Computed values

Y2Co3Ru3Ni4 (space group P6/mmm) (2 + 2 superlattice) was studied in DFT (PBEsol), where its volume equals 14.1 Å³ per atom.
Mg2Zn7InSbTeO16 (space group C2221) was studied in HSE06 hybrid DFT, where its volume equals 11.4 Å³ per atom.
Within DFT (PBEsol), intermetallic MoCo3 (space group Pmmn) is found to have a volume of 11.1 Å³ per atom. Measurements on MoCo3 (P63/mmc) find a volume of 11.69 Å³/atom (diffraction).
Within DFT-LDA, zirconium diselenide (space group R-3m) is found to have a volume of 25.0 Å³ per atom.
Within r2SCAN meta-GGA, Ca2PdP (space group P21/m) is found to have a volume of 22.9 Å³ per atom.
the francium zinc fluoride Fr3Zn2F8 (space group R-3m) was studied in r2SCAN meta-GGA, where its volume equals 21.6 Å³ per atom.
magnesium titanate (space group Cmcm) was studied in r²SCAN+D3(BJ), where its volume equals 9.5 Å³ per atom. As measured, MgTiO3 (R-3) has a volume of 10.25 Å³/atom (diffraction).
Within r2SCAN meta-GGA, intermetallic TiTa3 (space group P4/mmm) is found to have a volume of 17.8 Å³ per atom.
the scandium zirconium nitride Sc8ZrN6 (space group C2/m) was studied in r2SCAN meta-GGA, where its volume equals 14.1 Å³ per atom.
Within r2SCAN meta-GGA, intermetallic YbNiIn4 (space group Cmcm) is found to have a volume of 21.9 Å³ per atom. When YbNiIn4 (Cmcm) is measured, the volume is 22.15 Å³/atom (diffraction).
Within r2SCAN meta-GGA, SrY5P2S4 (space group P-3m1) is found to have a volume of 22.7 Å³ per atom.
Within r2SCAN meta-GGA, intermetallic NaIn8 (space group I4/mmm) is found to have a volume of 26.0 Å³ per atom.